First-principles data

Calculations on Ti₄Y₂Si₃N₃ in C2/c, #15 with DFT (r2SCAN) yield a calculated energy gap of 0.00 eV.
With r2SCAN+SOC, we obtain for Ir6SiGe in I-42m (+2.25% uniaxial strain along [001]) a calculated energy gap of 0.00 eV.
Calculations on Cd₃MgS₃Se in P3m1, #156 with hybrid DFT (HSE06) yield a calculated energy gap of 2.04 eV.
With DFT-LDA, we obtain for intermetallic InNiSn in P4/nmm, #129 a calculated energy gap of 0.00 eV.
Calculations on Ti₂Ga₃N₅ (titanium gallium nitride) in Imm2, #44 with DFT (PBEsol) yield a calculated energy gap of 0.00 eV.
Calculations on intermetallic Sr₂Cu in I4/mmm, #139 with hybrid DFT (HSE06) yield a calculated energy gap of 0.00 eV.
Calculations on NaAgCeCl₆ (sodium silver cerium chloride) in P3̄1c, #163 with hybrid DFT (HSE06) yield a calculated energy gap of 2.11 eV.
With HSE12+SOC, we obtain for intermetallic La₂YSn in P4/mmm, #123 a calculated energy gap of 0.00 eV.
Calculations on HfAu₄Si (hafnium gold silicide) in Cmmm, #65 with HSE03 yield a calculated energy gap of 0.00 eV.
With DFT (r2SCAN), we obtain for PtPdSbO₆ in C2/c, #15 a calculated energy gap of 0.08 eV.
With hybrid DFT (HSE06), we obtain for Mn3Sn2Se2 in R-3m a calculated energy gap of 0.00 eV.
With r2SCAN+D3(BJ), we obtain for CN₂OS₂ in P2₁2₁2₁, #19 (external pressure of 2 GPa) a calculated energy gap of 2.29 eV.
With hybrid DFT (HSE06), we obtain for Mg2Pt6B in Fm-3m a calculated energy gap of 0.00 eV.
With hybrid DFT (HSE06), we obtain for Tl₄NpO₅ (thallium neptunium oxide) in I4/m, #87 a calculated energy gap of 2.37 eV.
With hybrid DFT (HSE06), we obtain for Ca₂MnMoO₆ (calcium manganese molybdenum oxide) in I4/m, #87 (remark: doubtful) a calculated energy gap of 0.00 eV.
With DFT (PBEsol), we obtain for intermetallic Be₂Zr in Cmmm, #65 a calculated energy gap of 0.00 eV.
With hybrid DFT (HSE06), we obtain for IrPdGeSi in P4mm, #99 a calculated energy gap of 0.00 eV.
Calculations on AgCuNi₂F₈ (silver copper nickel fluoride) in Cmmm, #65 with r2SCAN+U yield a calculated energy gap of 0.00 eV.
Experimentally, ZnCdSe2 (alloy, F-43m) has a band gap of 2.1 eV (experimental value quoted from Adachi's 2009 compilation). Calculations on ZnCdSe2 in P-4m2 with CAM-B3LYP yield a calculated energy gap of 4.35 eV.
Calculations on CaC₂O₄ in Pmna, #53 with hybrid DFT (HSE06) yield a calculated energy gap of 4.91 eV.
Calculations on CaInF3 in R3m with hybrid DFT (HSE06) yield a calculated energy gap of 3.95 eV.
Calculations on WZrSe₂Te₂ in P2/m, #10 with revTPSS yield a calculated energy gap of 0.00 eV.
As measured, InSe (P-6m2) has a band gap of 1.31 eV (4 K, near-band-edge photoluminescence peak). Calculations on epsilon-InSe in P-6m2 with HSE06+D3 yield a calculated energy gap of 1.22 eV.
With G0W0 with spin-orbit coupling, we obtain for melilite-type V₂ZnNa₂O₇ a calculated energy gap of 6.02 eV.